{"formula": "fluorite-type BaCl2", "case": "uniaxial strain ε = -1.5% along [001]", "xc": "HSE06@PBE", "calculated smallest direct gap [eV]": 6.838}
{"formula": "Ti", "sg": "P6/mmm", "case": "uniaxial strain ε = +1% along [1-100]", "xc": "DFT-PBE", "density of states within about 0.2 eV of the Fermi level [states/eV per atom]": 0.938, "mean Fermi velocity [10⁵ m/s]": 2.237}
{"formula": "Al4Cu8Ni5Gd2", "sg": "C2/m", "xc": "DFT (r2SCAN)", "energy of formation [eV/atom]": -0.32}
{"formula": "ordered WTe1.5Se0.5", "sg": "R3m", "case": "compare: mixture", "xc": "DFT (LDA)", "volume in LDA [Å³ per atom]": 23.26, "formation energy in LDA [eV per atom]": -0.208}
{"formula": "NiCa2H6", "sg": "Fm-3m", "xc": "DFT (r2SCAN)", "density [g/cm³]": 2.80, "cohesive energy [eV/atom]": 3.06, "states at Fermi level [per eV per atom]": 0.02}
{"formula": "cubic Mg2Si", "case": "uniaxial strain ε = -1.6% along [111]", "xc": "DFT-PBEsol", "volume [Å³/atom]": 20.9, "experimental value": "unstrained Mg2Si (Fm-3m): volume = 21.22 Å³/atom (diffraction)"}
{"formula": "defect chalcopyrite Ga2CdS4", "xc": "DFT (r2SCAN)", "net moment [μB/atom]": 0.00}
{"formula": "Be2Tc", "sg": "P6_3/mmc", "xc": "DFT (r2SCAN)", "density [g/cm³]": 6.65, "energy above competing phases [meV/atom]": -94, "cohesive energy [eV/atom]": 5.04, "states at Fermi level [per eV per atom]": 0.39}
{"formula": "Co4NbYB4", "sg": "P4/mmm", "xc": "r²SCAN, for the best-conducting or the mean polarisation", "energy of the lowest plasmon for the best-conducting or the mean polarisation [eV]": 19.99}
{"formula": "C", "sg": "R-3m", "case": "sheet, 5 layers", "xc": "rev-vdW-DF2", "cleavage energy [J/m2]": 0.38}
{"formula": "SnPdAuIn", "sg": "P3m1", "xc": "SevenNet-0 (machine-learned potential)", "volume [Å³/atom]": 22.0}
{"formula": "Mo3SeI4", "sg": "C2/m", "xc": "hybrid DFT (HSE06)", "calculated least direct gap [eV]": 1.99}